{"formula": "AsBaBrMg", "sg": "P4/nmm, #129", "case": "-2% biaxial strain parallel to (110)", "xc": "PET-OMAD-S (machine-learned potential)", "volume [Å³/atom]": 27.7}
{"formula": "CaNi2(PO4)2", "sg": "R-3", "xc": "r²SCAN+U", "volume [Å³/atom]": 10.6}
{"formula": "Hg₂P₂SeSn", "sg": "I4̄m2, #119", "xc": "r²SCAN", "volume [Å³/atom]": 26.7}
{"formula": "Fe₂GeO₅", "sg": "Pnnm, #58", "xc": "r²SCAN+U", "volume [Å³/atom]": 12.8}
{"formula": "zinc(II) selenide", "sg": "Pmmn, #59", "xc": "PET-OMat-S (machine-learned potential)", "volume [Å³/atom]": 25.8, "observed": "ZnSe (F-43m): volume 22.76 Å³/atom (diffraction)"}
{"formula": "argentous oxide", "sg": "Pnma, #62", "xc": "BEEF-vdW", "volume [Å³/atom]": 15.5, "observed": "Ag2O (Pn-3m): volume 17.50 Å³/atom (diffraction)"}
{"formula": "Sr₃Ni₂Al₇ intermetallic", "sg": "R3̄m, #166", "xc": "r²SCAN", "volume [Å³/atom]": 20.3}
{"formula": "scandium manganese copper silicide (Sc₂MnCuSi₄)", "sg": "Amm2, #38", "case": "+1.2% biaxial strain parallel to (001)", "xc": "r²SCAN", "volume [Å³/atom]": 14.7}
{"formula": "Pd4Cu2InSn", "sg": "Cmmm", "xc": "HSE", "volume [Å³/atom]": 15.4}
{"formula": "HI₆Ta", "sg": "P1̄, #2", "xc": "r²SCAN+rVV10", "volume [Å³/atom]": 35.1}
{"formula": "rubidium lithium thorium telluride (Rb₂Li₂ThTe₄)", "sg": "C2/m, #12", "xc": "r²SCAN+rVV10", "volume [Å³/atom]": 34.2}
{"formula": "Hf2Cu2AlSiAs2", "sg": "P-4m2", "xc": "r²SCAN+SOC", "volume [Å³/atom]": 16.1}
{"formula": "Ba2PbTe3", "sg": "Immm", "xc": "r²SCAN+rVV10", "volume [Å³/atom]": 40.2}
{"formula": "BaSrIn₂Al₂ intermetallic", "sg": "P4mm, #99", "xc": "r²SCAN", "volume [Å³/atom]": 30.1}
{"formula": "Mn2HfZr2S8", "sg": "C2/m", "xc": "HSE", "volume [Å³/atom]": 21.9}
{"formula": "Al₆Au₅HgLiMg₁₁O₂₄", "sg": "P1̄, #2", "xc": "r²SCAN+rVV10", "volume [Å³/atom]": 10.2}